LiMo2O4 in Imma by r²SCAN+U+rVV10 -> average volume per atom 12 Å^3/atom
amorphous 27.4Al2O3–36.9ZrO2–35.7HfO2 (mol%) by r²SCAN+rVV10 (remark: a learned potential made the glass) -> volumetric mass density 5.855 g cm⁻³, Young's modulus 148.579 GPa, cation coordination number (mean) 5.638, mean bond length 2.009 angstrom, energy of formation from the elements -3.493 eV/atom
Ru2P2Se in P21/c by r²SCAN+rVV10 -> computed energy gap 0.2 eV
TaGeSi in P4/nmm by r2SCAN meta-GGA -> spectral position of the reflectivity minimum 720 nm, reflectance R(λ_dip) 36 %
ordered Ga0.875Al0.125Se0.625S0.375 in P3m1, under biaxial strain of +0.75% in the (0001) plane by rev-vdW-DF2 -> E_strain 0.725 meV/atom, half-trace of the in-plane stress tensor (compression negative) 0.837 GPa
C6H10CdCl4N2 in P21/c, hole-type charge carriers by r²SCAN+SOC -> Seebeck coefficient S at T = 600 K and doping concentration 1e+18 cm⁻³ 670 μV K⁻¹, Seebeck coefficient S at T = 600 K and doping concentration 1e+19 cm⁻³ 472 μV K⁻¹, Seebeck coefficient S at T = 600 K and doping concentration 1e+20 cm⁻³ 281 μV K⁻¹, Seebeck coefficient S at T = 600 K and doping concentration 1e+21 cm⁻³ 117 μV K⁻¹
ScNiRuAl in F-43m, Ru-99 Moessbauer spectrometry by r2SCAN meta-GGA -> Ru Mössbauer isomer shift with respect to ruthenium metal -0.31 mm/s, eQV_zz(Ru) 0.00 mm/s
ordered AlSb0.5As0.5 in P3m1 by r²SCAN+rVV10 -> average volume per atom 26 Å^3/atom
cubic perovskite potassium manganese chloride, under biaxial strain of -2% in the (111) plane by r2SCAN meta-GGA (remark: doubtful) -> hole effective mass mh* harmonically averaged over directions 1.159 mₑ
CdI2-type TiCl2 in P-3m1 by MS2 -> lattice parameter a 3.663 angstrom, lattice parameter c 6.290 angstrom [expt.: a = 3.561, c = 5.875 Å]
YZrIr in P-62m by r2SCAN meta-GGA -> spectral position of the reflectivity minimum 520 nm, reflectance R(λ_dip) 40 %
Ba2O(O2) in P4/nmm by r2SCAN meta-GGA -> ρ_calc 5.74 g cm⁻³, cohesive energy 4.86 eV/atom
Si2(CN2)N2 in Aea2, molybdenum in an interstitial position (Mo_i) by HSE06 hybrid DFT -> (-/0) level relative to the valence band maximum 3.69 eV, (-/0) level's depth below the conduction band minimum 2.10 eV, (4-/3-) level relative to the valence band maximum 5.53 eV, (4-/3-) level's depth below the conduction band minimum 0.26 eV
RaBPO5 in P3221 by r2SCAN meta-GGA -> phosphorus electric field gradient (Vzz) 5.46 ×10²¹ V/m², EFG asymmetry parameter η at the P site 0.96
Na3CoO4 in Fmm2 by r²SCAN+U -> electron effective mass along [100] 4.3 mₑ, electron effective mass along the c axis 7.5 mₑ, electron effective mass along b 47 mₑ
AgSn4Se5 in I4/m by r²SCAN+rVV10 -> Ag 4d projected DOS at the Fermi level (states/eV per Ag atom) 0.092, Sn 5s projected DOS at the Fermi level (states/eV per Sn atom) 0.18, Sn 5p projected DOS at the Fermi level (states/eV per Sn atom) 0.12, Se 4p projected DOS at the Fermi level (states/eV per Se atom) 0.29
BiGaSbO6 in P-31c by r2SCAN meta-GGA -> computed energy gap 0.0 eV
PbI2 (lead iodide), 2D slab, biaxial strain ε∥ = +1% by rSCAN -> electron effective mass 0.29 mₑ
YGa2Sb in P4/mmm by r2SCAN meta-GGA -> B0 66 GPa
Li2PaIrO6 in R-3 by HSE06 hybrid DFT -> highest Ir on-site moment magnitude within atom-centered spheres 0.89 μ_B, highest O on-site moment magnitude within atom-centered spheres 0.18 μ_B
In12Ga3Sn in Pmmm by r2SCAN meta-GGA -> ρ_calc 7.11 g cm⁻³
CaY2ZrO6 in R3, magnesium substitutional on yttrium (MgY), position 3a, x/a = 0, y/b = 0, z/c = 0.22 by r²SCAN with HSE06 band edges -> (-/0) level relative to the valence band maximum 1.43 eV, (-/0) level's depth below the conduction band minimum 4.81 eV
NiGe2 (nickel digermanide) in Cmce, absolute temperature 300 K by r2SCAN meta-GGA (remark: metallic, and in good metals electrons carry most of the heat; the lattice part leaves out scattering by electrons, so may be too high) -> κe (Wiedemann–Franz, 300 K) 43 W/mK, κL 3.4 W/mK, lattice thermal conductivity κl in the absence of isotopic disorder 3.5 W/mK, lattice thermal conductivity κL for 100 nm grains 2.6 W/mK, thermal diffusivity of the lattice 1.3 mm²/s, volumetric heat capacity at constant volume 2.65 MJ/(m³ K), anharmonic phonon linewidth as a percentage of phonon frequency (weighted by heat capacity) 2.5
YNi2B2C (yttrium nickel borocarbide) in I4/mmm, under biaxial strain of +1.2% in the (100) plane by DFT (PBEsol) -> electronic DOS in a window of about ±0.2 eV centered on the Fermi energy 0.508 states/eV per atom, directionally averaged bare plasma frequency 4.579 eV, direction-averaged resistivity scaling figure of merit (ρ0λ) 9.782 10⁻¹⁶ Ω m², E_strain 2.575 meV/atom, half-trace of the in-plane stress tensor (compression negative) 3.178 GPa [expt.: unstrained YNi2B2C (I4/mmm): plasma energy = 4.25 eV (by reflectance and electron energy loss)]